The first ionisation energy of the hydrogen atom is 1312 kJ/mol. The first ionisation energy of manganese is 717 kJ/mol. Tables give the first ionisation energy of bromine as 1140 kJ/mol. The first ionisation energy of the praseodymium atom is 528 kJ/mol. The first ionisation energy of Es is 614 kJ/mol. In the gas phase, Cf has a first ionisation energy of 606 kJ/mol as a free atom.